| compound | symmetry | case | functional | remark | result | measured |
|---|---|---|---|---|---|---|
| La2Ru2Al | Immm | (100) surface, 8.0 Å film | GGA-PBEsol | - | electron work function 3.21 eV | - |
| Tl2VI4Br2 | C2/m, no. 12 | - | r2SCAN+U+rVV10 | - | ΔHf -0.64 eV/atom | - |
| Mn4IrPt2Ga | I-4m2 | - | r2SCAN meta-GGA | - | net magnetic moment μ 0.00 μB per atom | - |
| K2BaO2 | P-3m1, no. 164 | - | r2SCAN meta-GGA | - | net magnetic moment μ 0.00 μB per atom | - |
| ordered CdTe0.25Se0.75 | Pmm2, no. 25 | - | HSE06 hybrid DFT | - | computed direct band gap 1.28 eV; computed band-gap energy (incl. SOC) 1.14 eV | - |
| Ba2AgZn3In4 | P-4m2, no. 115 | - | r2SCAN meta-GGA | - | volume per atom 25.9 Å^3/atom | - |
| NaCrHfS4 | P2/m | - | r2SCAN meta-GGA | - | volume per atom 21.7 Å^3/atom | - |
| K2C3O3N3H | Cmcm, no. 63 | - | r2SCAN shifted to the HSE06 gap | - | refractive index extrapolated to infinite wavelength 1.68; high-frequency dielectric constant 2.82; refractive index at a wavelength of 589 nm 1.70; optical birefringence (λ → ∞) 0.318; optical birefringence at 589 nm 0.345; Abbe value 38 | - |
| MnCo2Ge | Fm-3m, no. 225 | uniaxial [111] strain of +1.6% | HSE06 hybrid DFT | - | net magnetic moment μ 1.42 μB per atom | unstrained MnCo2Ge (Fm-3m): saturation moment per atom = 1.33 μB (bulk) |
| Ba2InSn7 | P-4m2, no. 115 | - | r2SCAN meta-GGA | - | C_abs/V of a small sphere in water (400–700 nm) 12 μm²/μm³; C_abs/V of a small sphere in water (700–1350 nm) 3.8 μm²/μm³ | - |
| ZnSc8Ti9N18 | C2/m | - | r2SCAN meta-GGA | - | minimum plasma frequency over polarization directions 3.73 eV; Ep,mid/Ep,max of the three principal plasma energies 0.94; solar absorptivity of a planar surface 49 %; visible light transmittance of a film 10 nm thick 73 %; plasmonic FOM (−Re ε/Im ε) at 633 nm 0.00; reflectivity at 633 nm 10 % | - |
| IrSbS | Pbca, no. 61 | Ir vacancy | r2SCAN with HSE06 band edges | - | ZPL energy for electron capture by the 0 charge state 1.20 eV; lattice relaxation energy for electron capture by the 0 charge state 0.15 eV; mean energy of the phonons coupled to electron capture by a center of charge 0 20 meV; Huang–Rhys factor (lower bound) for electron capture in the 0 charge state 7.7; classical activation energy for non-radiative electron capture by a centre of charge 0 1.75 eV; photoluminescence peak energy for radiative recombination of a conduction-band electron with the defect in charge state 0 1.04 eV | - |
| I4/mmm Hf3Te2(001) on Pmmn CuTe(001) | - | - | r2SCAN+rVV10 | - | W_sep 0.309 J m-2; minimum interfacial distance 3.73 angstrom; Φ(Hf3Te2) − Φ(CuTe) -0.558 eV | - |
| HgZnS2 | Pmn21 | holes | r2SCAN+SOC | The undoped crystal's own electrons and holes change the coefficient by 10 μV/K or more up to 10¹⁸ per cm³ at 900 K, and the second set's often at heavier doping and lower temperature too. Those values hang on the gap, and on giving electrons and holes the same relaxation time. r2SCAN usually makes a gap too narrow. HSE06 gives these bands a gap of 1.48 eV | S at carrier concentration 1e+18 cm⁻³ and T = 900 K 503 μV K⁻¹; S at carrier concentration 1e+19 cm⁻³ and T = 900 K 482 μV K⁻¹; S at carrier concentration 1e+20 cm⁻³ and T = 900 K 290 μV K⁻¹; S at carrier concentration 1e+21 cm⁻³ and T = 900 K 129 μV K⁻¹ | - |
| Pb5SSe4 | C2/m | +2% biaxial strain in the (001) plane, other dimensions held | GGA-PBEsol | - | computed direct gap Eg,dir 0.301 eV | - |
| Ca2CoIrO6 | P2_1/c, no. 14 | - | r2SCAN+U | - | shear modulus G 65.4 GPa; Young's modulus of elasticity 171 GPa; Poisson's ratio (μ) 0.31; calculated density 6.18 g/cm³; bulk modulus B 151 GPa; AU 0.13 | - |
| Rb2Cd2PdBr8 | C2/m, no. 12 | - | r2SCAN+rVV10 shifted to the HSE06 gap | - | principal index of refraction at λ = 589 nm with vibration direction 33° from c 1.94; refractive index at 589 nm for light polarized along b 2.04; RI at 589 nm (vibration direction 50° from a) 2.17 | - |
| Ca2AcSnN | P4/mmm | - | r2SCAN+rVV10 | - | N_3d(EF) of Ca in states/(eV·Ca atom) 0.012; N_6d(EF) of Ac in states/(eV·Ac atom) 0.034; N_5f(EF) of Ac in states/(eV·Ac atom) 0.011; N_5s(EF) of Sn in states/(eV·Sn atom) 0.001; N_5p(EF) of Sn in states/(eV·Sn atom) 0.054; N_2p(EF) of N in states/(eV·N atom) 0.002 | - |
| ordered Zr0.5Ti0.5Si | P2_1/m, no. 11 | - | r2SCAN meta-GGA | - | number of 4d electrons per zirconium atom in filled states 3.4; mean energy of the filled zirconium 4d states measured from the Fermi level -2.50 eV; number of 3d electrons per titanium atom in filled states 3.0; mean energy of the filled titanium 3d states measured from the Fermi level -1.87 eV; number of 3p electrons per silicon atom in filled states 2.9; mean energy of the filled silicon 3p states measured from the Fermi level -3.82 eV | - |
| Zr5Ge2Sb | I4/mcm, no. 140 | - | r2SCAN meta-GGA | - | plasma frequency 2.35 eV; rms Fermi velocity ⟨v_F²⟩^(1/2) 2.28 ×10⁵ m/s; electrical resistivity times electron MFP 22.2 ×10⁻¹⁶ Ω m²; smallest principal plasma frequency 2.02 eV; maximum plasma frequency 2.49 eV; ρλ product along the best axis 20.1 ×10⁻¹⁶ Ω m² | - |
| Nb4In2CN | P-3m1, no. 164 | - | r2SCAN meta-GGA | - | N_4d(EF) of Nb in states/(eV·Nb atom) 0.83; N_5s(EF) of In in states/(eV·In atom) 0.045; N_5p(EF) of In in states/(eV·In atom) 0.17; N_2p(EF) of C in states/(eV·C atom) 0.081; N_2p(EF) of N in states/(eV·N atom) 0.15 | - |
| LuSeI | Pmmn, no. 59 | - | r2SCAN+rVV10 | - | B/G 1.28; speed of longitudinal sound waves 2.68 km s⁻¹; transverse acoustic velocity 1.66 km s⁻¹; vm 1.83 km s⁻¹; ΘD 169 K; κL,min 0.32 W/m·K | - |
| HfZr2Ni2Pd2Sb4 | Pm, no. 6 | - | HSE06 hybrid DFT | - | computed band gap Eg 0.00 eV | - |
| chopinite Mg3(PO4)2 | P2_1/c, no. 14 | neutral Mg vacancy, 2a position, fractional coordinates 0, 0, 0, magnesium-rich environment | r2SCAN meta-GGA | - | energy of formation 9.69 eV | - |
| Bi3SbTe3 | P21/m | - | TPSS | doubtful: it includes the strain energy of another functional's geometry | ΔHf -0.12 eV/atom | - |
| BaPdPtAu3 | P-6m2 | - | r2SCAN meta-GGA | - | shear modulus G 40.8 GPa; Young's modulus of elasticity 109 GPa; Poisson's ratio (μ) 0.34; calculated density 13.6 g/cm³; bulk modulus B 111 GPa; AU 0.26 | - |
| amorphous Si87Ca13 oxynitride with 43% N | - | - | r2SCAN+rVV10 | a learned potential made the glass | average Z*(Ca) 2.39 e; average Z*(N) -2.19 e; average Z*(O) -1.85 e; average Z*(Si) 3.15 e | - |
| ordered Hf0.5Zr0.5SeTe | P-3m1, no. 164 | - | N12 | - | DOS within ~0.4 eV of EF 0.258 states/eV per atom | - |
| NiSnTeO6 | P-31c, no. 163 | - | r2SCAN+U | - | absolute local spin moment on Ni including SOC 1.76 μB | - |
| GeBi4Te7 | P-3m1, no. 164 | Ge-site Ru, substitution level 1/4 | DFT-LDA | doubtful: it includes the strain energy of another functional's geometry | substitution energy 1.11 eV | - |
| rock-salt CaSe | Fm-3m | (100) surface | HSE06, as a correction to r2SCAN+rVV10 | - | surface HSE06 ionization potential 5.20 eV; E_vac − E_CBM (HSE06, most stable face) 2.34 eV | CaSe (Fm-3m): surface electron affinity = 2.32 eV (temperature dependence of conductivity and thermionic emission) |
| SrPtSb | I4_1md, no. 109 | 121Sb Mössbauer spectrum | r2SCAN+rVV10 | - | Sb Mössbauer shift δ (w.r.t. InSb) 1.67 mm/s; quadrupole coupling eQV_zz at the Sb site 1.80 mm/s; Vzz at the Sb nucleus -4.11 ×10²¹ V/m²; asymmetry parameter η of the Sb EFG tensor 0.48 | - |